DFT results

monoclinic Sr2Ag2IrO6 (C2/m, #12)
functional: DFT-r2SCAN
remark: has imaginary modes; without LO-TO splitting
highest-frequency Γ mode without LO–TO splitting: 683 cm⁻¹

BSi2As (I-42d), +1% biaxial strain in the (100) plane
functional: DFT-PBEsol
remark: without LO-TO splitting
highest-frequency Γ mode without LO–TO splitting: 730 cm⁻¹

tetragonal TaCoNi (I4mm, #107)
functional: EAM (force field)
remark: doubtful: it relaxed to a cell whose proportions differ from the given one's by over 8%; without LO-TO splitting
highest-frequency Γ mode without LO–TO splitting: 248 cm⁻¹

Ga2TeS (P4/mmm)
functional: DFT-r2SCAN
remark: without LO-TO splitting
highest-frequency Γ mode without LO–TO splitting: 193 cm⁻¹

α-tetrathiafulvalene (C6H4S4) (P21/c), at 6 GPa
functional: rVV10
remark: without LO-TO splitting
highest-frequency Γ mode without LO–TO splitting: 3181 cm⁻¹

trigonal LuSc2S3 (P-3m1, #164)
functional: DFT-HSE06
remark: without LO-TO splitting
highest-frequency Γ mode without LO–TO splitting: 326 cm⁻¹

O3-LiMoO2, at 2 GPa
functional: DFT-PBEsol
remark: without LO-TO splitting
highest-frequency Γ mode without LO–TO splitting: 660 cm⁻¹

cubic NbCo2Zn (Fm-3m, #225)
functional: N12
remark: without LO-TO splitting
highest-frequency Γ mode without LO–TO splitting: 234 cm⁻¹

rhombohedral SrCdAsI (R-3m, #166), +2% biaxial strain in the (0001) plane
functional: rVV10
remark: without LO-TO splitting
highest-frequency Γ mode without LO–TO splitting: 162 cm⁻¹

monoclinic Sr3Al2As3P (C2, #5)
functional: DFT-PBEsol
remark: without LO-TO splitting
highest-frequency Γ mode without LO–TO splitting: 387 cm⁻¹

Cs2NaFeCl6 double perovskite (Fm-3m, #225)
functional: DFT-HSE06
remark: without LO-TO splitting
highest-frequency Γ mode without LO–TO splitting: 287 cm⁻¹
measured: highest zone-centre phonon 299.7 cm⁻¹ (single crystal, 110 K, polarised Raman scattering)

tetragonal Fe5Ni (P4/mmm, #123), -1.5% uniaxial strain along [001]
functional: PET-OMat-S (machine-learned potential)
remark: not the ground state; without LO-TO splitting
highest-frequency Γ mode without LO–TO splitting: 309 cm⁻¹

monoclinic Rh6CoPt2 (C2/m, #12)
functional: MACE-MPA-0 (machine-learned potential)
remark: without LO-TO splitting
highest-frequency Γ mode without LO–TO splitting: 207 cm⁻¹

V4FeW3 (Im-3m), +5.4% shear strain between [110] and [001]
functional: PET-OMAD-S (machine-learned potential)
remark: without LO-TO splitting
highest-frequency Γ mode without LO–TO splitting: 317 cm⁻¹

rhombohedral ordered CdSe0.2Te0.8 (R3m, #160), -3% biaxial strain in the (0001) plane, other dimensions held
functional: Stillinger-Weber (force field)
remark: without LO-TO splitting
highest-frequency Γ mode without LO–TO splitting: 248 cm⁻¹

rhombohedral PbBrI (R-3m, #166)
functional: r2SCAN+D3(BJ)
remark: without LO-TO splitting
highest-frequency Γ mode without LO–TO splitting: 134 cm⁻¹

trigonal Cd2SnSSe2 (P3m1, #156), on the lattice of Cd2ZnSSe2
functional: DFT-r2SCAN
remark: without LO-TO splitting
highest-frequency Γ mode without LO–TO splitting: 305 cm⁻¹

Pt3Au2 (P-3m1), +3% biaxial strain in the (11-20) plane, other dimensions held
functional: PET-OMAD-S (machine-learned potential)
remark: without LO-TO splitting
highest-frequency Γ mode without LO–TO splitting: 136 cm⁻¹

AlTi3N4 (Pm-3m)
functional: DFT-r2SCAN
remark: has imaginary modes; without LO-TO splitting
highest-frequency Γ mode without LO–TO splitting: 592 cm⁻¹

rhombohedral MgSiF6 (R-3, #148)
functional: DFT-r2SCAN
remark: without LO-TO splitting
highest-frequency Γ mode without LO–TO splitting: 728 cm⁻¹

K2NaZnF6 (Fm-3m)
functional: SevenNet-0 (machine-learned potential)
remark: without LO-TO splitting
highest-frequency Γ mode without LO–TO splitting: 402 cm⁻¹

SrOBr (C2/m), on the lattice of CaOBr
functional: rVV10
remark: without LO-TO splitting
highest-frequency Γ mode without LO–TO splitting: 828 cm⁻¹

ThCr2Si2-type LaCo2P2 (I4/mmm, #139), at 6 GPa
functional: DFT-PBEsol
remark: without LO-TO splitting
highest-frequency Γ mode without LO–TO splitting: 402 cm⁻¹
measured: LaCo2P2 (I4/mmm) at ambient pressure: highest zone-centre phonon 347.6 cm⁻¹ (single crystal, Raman)

BaAgRhF6 (P312)
functional: DFT-r2SCAN
remark: has imaginary modes; without LO-TO splitting
highest-frequency Γ mode without LO–TO splitting: 527 cm⁻¹